AlAgSeTe (Cc, monoclinic) / PET-OMAD-S (machine-learned potential) / volume 26.9 Å^3/atom
sulvanite VCu3S4 / r²SCAN / volume 19.5 Å^3/atom; vs experiment: volume = 19.59 Å³/atom (diffraction)
Rb2Ta3Br9 (C2/m) / r²SCAN / volume 32.0 Å^3/atom
ZrCaSeO6 (P312, trigonal) / HSE06 / volume 12.9 Å^3/atom
SnHf3S7Se (P3m1, trigonal) / rev-vdW-DF2 / volume 22.6 Å^3/atom
Zr2Zn3Al (Pmm2) / r²SCAN / volume 17.2 Å^3/atom
AgMg3Nb6 (Amm2, orthorhombic) / HSE06 / volume 18.9 Å^3/atom
SiSb4Te7 (P-3m1, trigonal) / vdW-DF3-opt2 / volume 31.2 Å^3/atom
In3HgIr (Pm-3m, cubic) / r²SCAN / volume 27.6 Å^3/atom
FeAg2SiS4 (Pc, monoclinic) / r²SCAN / volume 20.8 Å^3/atom
HoLa2Tl3Se6 (C2/m, monoclinic) / r2SCAN+rVV10 / volume 30.5 Å^3/atom
Rb3CsH4Po4 (Imm2, orthorhombic) / PET-MAD-S 1.6 (machine-learned potential) / volume 34.9 Å^3/atom
Ga2BP3 (Cmc21, orthorhombic), -0.75% strain applied along the [010] axis / PBEsol / volume 16.7 Å^3/atom
Ti2K2F4Br3Cl (I4mm, tetragonal) / r²SCAN / volume 22.5 Å^3/atom
SrBaNBr (R3m, rhombohedral) / r2SCAN+rVV10 / volume 26.0 Å^3/atom
RuTa2 (C2/m, monoclinic) / PET-OMat-S (machine-learned potential) / volume 16.8 Å^3/atom
Mo3Ti5 (P4/mmm, tetragonal), -2.25% strain applied along the [001] axis / EAM (force field) / volume 16.6 Å^3/atom
Zn2IrBa3 (Pnma, orthorhombic) / r²SCAN / volume 34.2 Å^3/atom
O3-type sodium cobalt oxide, -1% (0001) biaxial strain / AM05+U / volume 9.1 Å^3/atom
FeSc6As2 (P-62m, hexagonal) / r²SCAN / volume 20.0 Å^3/atom
BaNi3Ge2 (P63/mmc) / r²SCAN / volume 17.7 Å^3/atom
ZrLu2O5 (Cmcm, orthorhombic) / r2SCAN0 / volume 14.8 Å^3/atom
anti-ThCr2Si2-type BiDy2O2 / r²SCAN / volume 20.0 Å^3/atom
IrCoLiSi (F-43m, cubic), 1/1 superlattice / r²SCAN / volume 11.0 Å^3/atom
VCs2F6 (Immm, orthorhombic) / r2SCAN+U / volume 20.2 Å^3/atom
Al3In2AuSc3 (P-62m, hexagonal) / r²SCAN / volume 19.8 Å^3/atom
LaTeF (P63/mmc) / r²SCAN / volume 24.3 Å^3/atom
Ta3CN2 (P-62m, hexagonal) / r²SCAN / volume 11.0 Å^3/atom
Rh2Ni2GeSi (Pmc21, orthorhombic) / r²SCAN / volume 12.4 Å^3/atom
AlN (Fm-3m) / LDA / volume 8.1 Å^3/atom; vs experiment: AlN (P63mc): volume = 10.43 Å³/atom (diffraction)
CdCu2SiSeTe3 (Cm, monoclinic) / r²SCAN / volume 26.5 Å^3/atom
CrB-type strontium monosilicide / r²SCAN / volume 27.7 Å^3/atom; vs experiment: volume = 27.64 Å³/atom (diffraction)